DFT results

Calculations on C9H16N2O6 (Cc) with DFT-HSE06 yield a computed smallest direct gap of 6.57 eV and a computed Eg (with SOC) of 6.54 eV.
With DFT-HSE06, we obtain for Br6NaU (C2, #5) a computed smallest direct gap of 2.84 eV.
With DFT-HSE06, we obtain for LuO6SbSn (P312, #149) a computed smallest direct gap of 4.81 eV, a computed Eg (with SOC) of 4.75 eV and a computed smallest same-k valence-to-conduction gap with SOC of 4.81 eV.
With r2SCAN+rVV10, we obtain for Ba2Br3Cl (P-4m2, #115) a computed smallest direct gap of 5.19 eV.
With DFT-HSE06, we obtain for Ba2Te3O8 (C2/c) a computed smallest direct gap of 4.94 eV, a computed Eg (with SOC) of 4.92 eV and a computed smallest same-k valence-to-conduction gap with SOC of 4.92 eV.
With DFT-HSE06, we obtain for Na3Sb2ScSe6 (C2/m, #12) a computed smallest direct gap of 2.01 eV, a computed Eg (with SOC) of 1.64 eV and a computed smallest same-k valence-to-conduction gap with SOC of 1.94 eV.
Calculations on C12H11N2O8V (P21/m) with DFT-HSE06 yield a computed smallest direct gap of 3.33 eV and a computed Eg (with SOC) of 3.20 eV.
Calculations on NaSb5Te8 (P2/m, #10) with DFT-HSE06 yield a computed smallest direct gap of 0.55 eV.
Calculations on Bi2Na4Sr (I41/amd, #141) with HSE06+D3 yield a computed smallest direct gap of 0.84 eV, a crystallographic density Dx of 4.98 g/cm³ and a formation energy ΔEcp relative to the most competing phases of 58 meV per atom.
Calculations on Fe2Ga3O12Y3 garnet with DFT-HSE06 yield a computed smallest direct gap of 4.06 eV.
With DFT-r2SCAN, we obtain for CuPtWO6 (Pc) a computed smallest direct gap of 0.59 eV and a computed Eg (with SOC) of 0.57 eV.
Calculations on AtF2NaO2 (Cmcm, #63) with DFT-HSE06 yield a computed smallest direct gap of 5.51 eV, a computed Eg (with SOC) of 4.61 eV and a computed smallest same-k valence-to-conduction gap with SOC of 4.84 eV.
With DFT-HSE06, we obtain for Mg4O9Sb2 (P-3c1, #165) a computed smallest direct gap of 4.86 eV, a computed Eg (with SOC) of 4.83 eV and a computed smallest same-k valence-to-conduction gap with SOC of 4.85 eV.
With r2SCAN+U+rVV10, we obtain for Ca3Fe2O5Br2 (I4/mmm) a computed smallest direct gap of 2.68 eV.
With DFT-HSE06, we obtain for Mg2CdO3 (Cc) a computed smallest direct gap of 3.24 eV and a computed Eg (with SOC) of 3.20 eV.
Calculations on Ba3Lu2O6 (I4/mmm, #139) with DFT-HSE06 yield a computed smallest direct gap of 3.87 eV, a computed Eg (with SOC) of 3.87 eV and a computed smallest same-k valence-to-conduction gap with SOC of 3.87 eV.
Calculations on AlSe3Si (P-31m, #162) with DFT-HSE06 yield a computed smallest direct gap of 2.98 eV.
With DFT-HSE06, we obtain for F4SnZn (C2/c, #15) a computed smallest direct gap of 4.49 eV, a computed Eg (with SOC) of 4.31 eV and a computed smallest same-k valence-to-conduction gap with SOC of 4.47 eV.
With DFT-HSE06, we obtain for BaAs2Te4 (Fdd2) a computed smallest direct gap of 1.15 eV, a computed Eg (with SOC) of 0.82 eV and a computed smallest same-k valence-to-conduction gap with SOC of 1.08 eV.
Calculations on Sn3BrF5 (P21/c) with DFT-HSE06 yield a computed smallest direct gap of 3.97 eV, a computed Eg (with SOC) of 3.91 eV and a computed smallest same-k valence-to-conduction gap with SOC of 3.93 eV.
Calculations on BeS2Zn (Pmc21, #26) with DFT-r2SCAN yield a computed smallest direct gap of 3.88 eV.
With DFT-HSE06, we obtain for HfInLiPd (F-43m, #216) a computed smallest direct gap of 1.60 eV.
With DFT-HSE06, we obtain for C10H11NO3S (P-1, #2) a computed smallest direct gap of 3.54 eV and a computed Eg (with SOC) of 3.46 eV.
With r2SCAN+U, we obtain for hematite (Fe2O3) a computed smallest direct gap of 2.46 eV. In the lab, it shows a smallest direct gap of 2.58 eV (corundum, photoelectrochemical spectral response).
Calculations on Na2CuHgF8 (P-1) with DFT-r2SCAN yield a computed smallest direct gap of 1.18 eV and a computed Eg (with SOC) of 0.88 eV.
Calculations on Ge2MnOS6Sr2 (P-421m, #113) with DFT-HSE06 yield a computed smallest direct gap of 3.46 eV. Measurements on Ge2MnOS6Sr2 (P-421m) find a band gap of 3.2 eV (powder, diffuse reflectance).
Calculations on K2NaInSb2 (Cmce) with r2SCAN+rVV10 yield a computed smallest direct gap of 1.08 eV and a computed Eg (with SOC) of 0.93 eV.
With DFT-HSE06, we obtain for Cl5Cs2OU (I4mm, #107) a computed smallest direct gap of 3.71 eV.
Calculations on Na2PuAlH8 (P2/m) with DFT-HSE06 yield a computed smallest direct gap of 1.46 eV.
With DFT-HSE06, we obtain for Cl8Li2PbU (P-1, #2) a computed smallest direct gap of 3.17 eV.
Calculations on Ba2FeS3 (Pnma, #62) with r2SCAN+rVV10 yield a computed smallest direct gap of 0.82 eV.
Calculations on O4SbV (I41md, #109) with DFT-HSE06 yield a computed smallest direct gap of 2.31 eV.